InGaSe₂ (P3m1, trigonal), two-dimensional (2D) nanosheet, thickness of 4 layers
functional: PBE+D3(BJ)
cleavage energy E_cl: 0.31 J/m²

La₄Pb₃ (I-43d, cubic)
functional: a learned potential, at 300 K with vibrations, on a structure that the potential relaxed and DFT didn't
vibrationally corrected equilibrium volume at room temperature (machine learning interatomic potential): 33.82 Å3/atom
experimental value: volume 33.81 Å³/atom (diffraction)

B₃N₂As (I-4m2, tetragonal), -2% [100] uniaxial strain
functional: PET-MAD-S 1.6+D3(BJ) (machine-learned potential)
average volume per atom: 7.9 Å3/atom

Th16As2O29 (I-42m)
functional: r²SCAN
ρ_calc: 9.56 g/cc
energy relative to competing phases: 153 meV atom⁻¹
cohesive energy: 7.74 eV atom⁻¹

HfSnO₄ (I4₁md, tetragonal)
functional: GGA-PBEsol
longitudinal sound velocity v_l (polycrystalline): 6.424 km/s
transverse sound velocity v_t of the polycrystalline aggregate: 3.420 km/s
Debye temperature (elastic): 492.5 K

K4FeTe3O12 (R3m)
functional: r²SCAN
remark: the magnetic order is undecided
largest atomic magnetic moment: 3.81 μ_B
magnetization: 0.16 T
ferromagnetic stabilization energy relative to the lowest competing magnetic order: 1 meV per magnetic atom

LiAlSiO₄ (I-4, tetragonal)
functional: HSE
calculated minimum direct band gap: 7.42 eV
ρ_calc: 2.60 g/cc
energy relative to competing phases: 70 meV atom⁻¹
experimental value: LiAlSiO4 (low eucryptite, trigonal): density 2.67 g/cm³ (293 K)

MgTlBi (Pnma, orthorhombic)
functional: r²SCAN+rVV10
energy relative to competing phases: -12 meV atom⁻¹

Li₂YBiI₆ (P2₁/m, monoclinic)
functional: r²SCAN+D4
average volume per atom: 37.6 Å3/atom

Si: silicon with 1 Ge and 1 Sb added, and 3 Si removed, in charge state −1, structure e40f38
functional: PBEsol
E − E_initial: -1.20 eV

NaSrAs (P6₃/mmc, hexagonal)
functional: HSEsol
average volume per atom: 26.1 Å3/atom
experimental value: NaSrAs (P-62m): volume 27.04 Å³/atom (diffraction)

Rb₂PdCl₄ (P4/mmm, tetragonal)
functional: GGA-PBE
net magnetic moment μ: 0.00 Bohr magnetons per atom

Pb₅O₄S (P4/nmm, tetragonal)
functional: r²SCAN+rVV10
ρ_calc: 8.76 g/cc
energy relative to competing phases: 25 meV atom⁻¹
cohesive energy: 4.13 eV atom⁻¹

ScOF (Pca21)
functional: r²SCAN, on the structure from r²SCAN, of the electrons alone, at long wavelengths
n_r2SCAN: 1.888
optical birefringence from the r2SCAN functional: 0.186

Hg₂OF₂ (Cmcm, orthorhombic)
functional: HSE
calculated energy band gap: 1.43 eV

LiYSe₂ (P3m1, trigonal)
functional: r²SCAN+rVV10
heat of formation: -1.94 eV atom⁻¹

ScSe (P63/mmc)
functional: r²SCAN+rVV10
heat of formation: -1.76 eV atom⁻¹

Ta₃NbC₄ (Pm-3m, cubic)
functional: r²SCAN
remark: doubtful
DOS near E_F (about ±0.2 eV): 0.305 states/eV per atom

D022 VAl3 (I4/mmm), at 3 GPa
functional: PET-MAD-S 1.6 (machine-learned potential)
average volume per atom: 14.1 Å3/atom

Sr₂PdC₃ (P2/m, monoclinic)
functional: r²SCAN
calculated energy band gap: 0.00 eV

NaCuSe (P4/nmm, tetragonal), +2.4% [110] uniaxial strain
functional: PBEsol+D3(BJ)
lowest zone-center optical phonon frequency (negative if imaginary): 55.75 1/cm

K₂Eu₂Ti₃O₁₀ (I4/mmm, tetragonal)
functional: r²SCAN
calculated energy band gap: 0.00 eV

Ta₂NbCo₉ (P-3m1, trigonal), biaxial ε_∥ = +2%, (10-10) plane
functional: GGA-PBE
remark: doubtful
energy relative to the unstrained structure: 13.39 meV atom⁻¹

HfZrO2S2 (R3m)
functional: GW (G0W0@r²SCAN)
calculated energy band gap: 2.07 eV

Bi₂O₂Se (I4/mmm, tetragonal)
functional: an optimally tuned hybrid with spin-orbit coupling
calculated energy band gap: 0.98 eV

Ba₂ZrN₂ (P-3m1, trigonal)
functional: vdW-DF-cx
heat of formation: -1.05 eV atom⁻¹

Au (Fm-3m, cubic), biaxial ε_∥ = +1%, (001) plane
functional: PW91
DOS near E_F (about ±0.2 eV): 0.292 states/eV per atom
Fermi velocity averaged over the Fermi surface: 13.33 10⁵ m/s
isotropically averaged Drude plasma energy: 8.695 eV
free-carrier plasma energy in the ab plane: 8.700 eV
Drude plasma energy ħω_p along the c axis: 8.687 eV
⟨ρλ⟩ (orientational average): 8.752 10⁻¹⁶ Ω m²
experimental value: unstrained Au (Fm-3m): plasma energy 9.06 eV (Drude fit to measured dielectric function), plasma energy 9.02 eV (Drude fit to measurements, epsilon infinity taken as 1), plasma energy 8.7 eV

Cu₁₅Al₄ (P4/mmm, tetragonal), zinc on the aluminum site (site 2 of 2), Zn doping level: 12.5%
functional: r²SCAN
unit-cell edge length a: 3.634 Å
c-axis lattice parameter: 17.69 Å
average of the 12 shortest interatomic distances from the doping site: 2.572 Å
relative change in volume per atom: -0.139 %

zincblende InP (F-43m, cubic)
functional: HSE
calculated minimum direct band gap: 1.333 eV
experimental value: band gap 1.3 eV (sphalerite)

Ba₄Hg₃ (I-43d, cubic)
functional: a learned potential, quasi-harmonic to first order, on a structure that the potential relaxed and DFT didn't
orientationally averaged coefficient of linear thermal expansion α at room temperature from a machine-learned interatomic potential: 23.1 ppm/°C
Grüneisen γ (300 K, ML potential): 1.32
(∂P/∂T)_V at room temperature from a machine-learned interatomic potential: 1.38 MPa/K
MLIP-predicted coefficient of thermal expansion α_a at room temperature: 23.1 ppm/°C
MLIP-predicted axial thermal expansion coefficient α_b at room temperature: 23.1 ppm/°C
thermal expansion coefficient along the c axis at room temperature from a machine-learned potential: 23.1 ppm/°C

Cs₃AlO₃ (C2/m, monoclinic)
functional: r²SCAN
heat of formation: -2.08 eV atom⁻¹

NaLi3Zr2N4 (P-3m1)
functional: r²SCAN
ε_inf: 6.75
lowest zone-centre optical mode frequency: 87 1/cm
ω_max(Γ) with LO–TO splitting: 670 1/cm
wavenumber of the lowest infrared-active vibration: 101 1/cm
birefringence in the static limit: 3.59